Zr$_{10}$FeSb$_{5}$ (zirconium iron antimonide) in #97 was studied in r2SCAN, where its nearest neighbours (Fe–Sb) equals 2.78 Å, its nearest neighbours (Zr–Zr) equals 2.78 Å, its nearest neighbours (Zr–Fe) equals 2.88 Å and its nearest neighbours (Zr–Sb) equals 2.93 Å.
the Ga$_{2}$AsP(001)/Eu interface was studied in r2SCAN, where its interface energy equals -2.71 J/m².
Within r2SCAN, TlDy$_{15}$O$_{25}$ in #1 is found to have an electron self-trapping energy of 1.54 eV and a depth of the self-trapped electron's level of 3.09 eV.
indium aluminum gallium oxide (InAlGa2O6) in Cm was studied in r2SCAN+rVV10, where its mean electron mass equals 0.28 electron masses.
Ti$_{3}$Rh$_{2}$Pd$_{2}$ intermetallic in #12 was studied in r2SCAN, where its interband ε2 (3 eV) equals 26 and its interband ε2 (5 eV) equals 10.
MgAlF$_{5}$ (magnesium aluminum fluoride) in #71 was studied in r2SCAN+SOC, where its valence spin splitting equals 0.00 meV, its valence spin splitting coefficient α equals 0.00 eV Å, its conduction spin splitting equals 0.00 meV and its conduction spin splitting coefficient α equals 0.00 eV Å.
Within BEEF-vdW, a (001) slab of TaPt$_{2}$ intermetallic (t ≈ 10 Å, outermost Pt atoms replaced with Pd) is found to have a calculated band gap of 0.0 eV.
MgFeCrO$_{4}$ (magnesium iron chromium oxide) in #74 was studied in r2SCAN+U, where its largest atomic moment equals 4.01 μB, its magnetisation equals 0.31 T and its lead of parallel spins over the best other order equals -38 meV per magnetic atom.
The (112) surface of Ta$_{3}$Au$_{2}$ intermetallic in #139 was studied in r2SCAN+rVV10, where its surface energy equals 2.5 J/m².
AgSiP in R3m was studied in r2SCAN (remark: signs depend on the cell's orientation), where its electrons' part of the Pockels coefficient (r33) equals 0.90 pm/V, its electrons' part of the Pockels coefficient (r13) equals 0.19 pm/V, its electrons' part of the Pockels coefficient (r22) equals -0.18 pm/V and its electrons' part of the Pockels coefficient (r51) equals 0.21 pm/V.
Y$_{3}$ScPd$_{12}$ intermetallic in #123 was studied in r2SCAN, where its unscreened plasma energy of free electrons equals 4.46 eV, its lowest plasmon equals 9.46 eV, its sunlight absorbed by an opaque piece equals 50 %, its daylight through a 10 nm film equals 17 %, its width of hyperbolic range equals 0.00 eV and its mean interband ε2 from 800 to 2500 nm equals 6.4.
Within r2SCAN+rVV10, Tb(HSeO$_{3}$)(SeO$_{3}$)·2H$_{2}$O in #19 is found to have a hole mass (along b) of 3.3 m_e, a hole mass (along a) of 7.1 m_e and a hole mass (along c) of 49 m_e.
Within PBEsol, the (10-11) surface of La$_{2}$Pd$_{6}$Sn intermetallic in #164 (d$_{slab}$ = 11.6 Å) is found to have a density of states within about 0.2 eV of the Fermi level of 0.520 states/eV per atom.
Within r2SCAN+rVV10, the (10-11) surface of Rb$_{4}$CdBr$_{6}$ (rubidium cadmium bromide) in #167 (top layer Br, then 2 Rb and, on the other side, top layer Rb, then Br) is found to have a mean surface energy of 0.27 J/m², a filled surface states above valence top of 0.27 eV and a mean tensile surface stress averaged over directions of 0.1 N/m.
Within r2SCAN, 121Sb Mössbauer spectroscopy of LiSbP4O12 in C2/c is found to have an isomer shift against InSb (Sb) of -11.60 mm/s, a quadrupole coupling (Sb) of 3.43 mm/s, a field gradient Vzz (Sb) of -7.83 ×10²¹ V/m² and a field gradient's asymmetry (Sb) of 0.73.
Within r2SCAN, arsenic impurity replacing silicon at the interface between β-phase Si$_{3}$N$_{4}$ and Si(111) (at a coverage of 1.95 × 10¹⁴ atoms cm⁻²) (remark: another sort of site lies lower; an idealized interface; this method failed its lab check) is found to have an energy relative to the main interface site (in place of Si, in the interior of Si) of 0.29 eV, an energy relative to the main interface site (in place of Si, in the sixth atomic layer of Si) of 0.31 eV, an energy relative to the main interface site (in place of Si, in the third atomic layer of Si) of 0.00 eV, an energy relative to the main interface site (in place of Si, in the second atomic layer of Si) of 0.27 eV, an energy relative to the main interface site (in place of Si, in the first atomic layer of Si) of 0.50 eV and an energy relative to the main interface site (in place of N, in the interface) of 0.00 eV.
In the lab, CsTmCdTe3 (Cmcm) shows a = 4.457, b = 16.824, c = 11.696 Å (293 K, diffraction, on the paper's own axes). CsTmCdTe3 in Cmcm was studied in LAK, where its lattice constant a equals 4.573 Å, its lattice constant b equals 17.178 Å and its lattice constant c equals 11.978 Å.
La$_{2}$Pd$_{6}$AuB (lanthanum palladium gold boride) in #12 was studied in r2SCAN, where its field gradient Vzz (B) equals -0.26 ×10²¹ V/m² and its field gradient's asymmetry (B) equals 0.28.
RbLa$_{2}$AuS$_{4}$ (rubidium lanthanum gold sulfide) in #63 was studied in r2SCAN+rVV10, where its field gradient Vzz (Rb) equals 0.90 ×10²¹ V/m², its field gradient's asymmetry (Rb) equals 0.53, its quadrupole coupling size (Rb) equals 2.89 MHz, its highest NQR line (Rb) equals 1.51 MHz, its field gradient Vzz (La) equals 3.18 ×10²¹ V/m² and its field gradient's asymmetry (La) equals 0.52.
Within r2SCAN+U, chromium monouranate in #60 is found to have a rms displacement at 298 K (Cr, a) of 0.063 Å, a rms displacement at 298 K (Cr, b) of 0.058 Å, a rms displacement at 298 K (Cr, c) of 0.057 Å, a rms displacement at 298 K (U, a) of 0.052 Å, a rms displacement at 298 K (U, b) of 0.055 Å and a rms displacement at 298 K (U, c) of 0.057 Å.
GaBaAsO in #186 (300 K) was studied in r2SCAN, where its cubic forces at classical thermal displacements percent of harmonic equals 20, its four phonon percent of heat carrying phonons scattering equals 8 and its tunnelling percent of conductivity equals 1.
CaVCrB$_{6}$ (calcium vanadium chromium boride) in #44 (ε$_{biax}$ = +1.6% in the (001) plane) was studied in r2SCAN, where its lattice constant a equals 3.102 Å, its lattice constant b equals 6.793 Å, its lattice constant c equals 8.208 Å, its density equals 3.991 g/cm³, its mean distance to the nearest neighbour equals 1.969 Å and its shortest distance from V to its first shell of neighbours equals 2.172 Å.
Within r2SCAN, Sc4NiRh2Ag in R-3m is found to have a resistivity times mean free path along worst axis of 11.1 ×10⁻¹⁶ Ω m².
Within r2SCAN, TiNb$_{2}$Ir$_{3}$ intermetallic in #65 is found to have a mean interband ε2 from 800 to 2500 nm of 34.
Within HISS, cubic double perovskite barium magnesium tungstate (geometry optimized with r2SCAN) is found to have a calculated least direct gap of 5.08 eV.
Within HSE06+SOC, free holes in C$_{9}$H$_{9}$Br$_{2}$CuN$_{2}$ in #12 (remark: The holes are so heavy that they may hop rather than move in bands, which the calculation assumes) is found to have a Seebeck coefficient at 300 K (doping 1e+18 per cm³) of 723 μV/K, a Seebeck coefficient at 300 K (doping 1e+19 per cm³) of 524 μV/K, a Seebeck coefficient at 300 K (doping 1e+20 per cm³) of 326 μV/K and a Seebeck coefficient at 300 K (doping 1e+21 per cm³) of 130 μV/K.
the (10-11) Fe2P-type Pt$_{2}$Ge surface in #189 was studied in r2SCAN, where its surface energy equals 1.3 J/m².
Within r2SCAN, BaAg4Sn6 in P-6m2 is found to have an interband ε2 (0.5 eV) of 201, an interband ε2 (0.75 eV) of 91, an interband ε2 (1 eV) of 62, an interband ε2 (1.25 eV) of 39, an interband ε2 (1.5 eV) of 31 and an interband ε2 (2 eV) of 20.
Within r2SCAN+rVV10, K$_{3}$Pm$_{2}$TbSe$_{6}$ (potassium promethium terbium selenide) in #12 is found to have an energy of formation of -2.0 eV per atom.
Pb$_{2}$CdSnTe$_{4}$ (lead cadmium tin telluride) in #66 (uniaxial strain ∥ [100]: +0.8%) was studied in mBEEF, where its density of states within about 0.4 eV of the Fermi level equals 0.094 states/eV per atom.
Mg3Zr5 in Pmm2 was studied in r2SCAN, where its absorption of a small sphere in water (400 to 700 nm) equals 15 μm²/μm³ and its absorption of a small sphere in water (700 to 1350 nm) equals 4.0 μm²/μm³.
Within PBEsol+DMFT, NbSiAs in #129 (ε$_{biax}$ = -2% in the (110) plane) is found to have a largest lasting moment of a d shell in the paramagnet of 0.000 μB, a largest instantaneous moment of a d shell of 1.698 μB and a mass enhancement of the quasiparticles of 1.052.